Calculated properties

* UHSeBr in R3m: r2SCAN+rVV10 energy of formation -1.26 eV/atom
* Y3Si2 in P4/mbm: r2SCAN energy of formation -0.80 eV/atom
* Li2ClF in P4/nmm: r2SCAN energy of formation -2.59 eV/atom
* Ba2Hf7O16 in R-3: r2SCAN energy of formation -3.70 eV/atom
* AgCu2AuSn2 in I4mm: PBEsol energy of formation -0.05 eV/atom
* HfNb2Te4Se2 in P3m1: r2SCAN+rVV10 energy of formation -0.80 eV/atom
* YAgZn2 in Fm-3m: HSE06 (remark: doubtful: it includes the strain energy of another functional's geometry) energy of formation -0.30 eV/atom
* GaAl3P3Bi in R3m: TPSS energy of formation -0.32 eV/atom
* Ti4IrZn3 in P4/mmm: r2SCAN energy of formation -0.41 eV/atom
* ordered Pt3In0.75Al0.25 in P4/mmm: r2SCAN energy of formation -0.50 eV/atom
* CuTe in P42/mnm: r2SCAN energy of formation -0.04 eV/atom; vs lab value: CuTe (Pmmn): formation enthalpy -0.122 eV per atom (at 298 K, from the electromotive force of cells)
* ordered Hg0.5Cd0.5Te0.5Se0.5 in R3m: r2SCAN+rVV10 energy of formation -0.40 eV/atom
* ZnCrO4 in Cmcm: r2SCAN+rVV10 energy of formation -1.81 eV/atom
* Fr2ZnTiS4 in Fddd: r2SCAN+rVV10 energy of formation -1.46 eV/atom
* CsAg5Te3 in P4_2/mnm: BEEF-vdW energy of formation -0.31 eV/atom
* CsGeSbBr6 in P312: r2SCAN+rVV10 energy of formation -0.92 eV/atom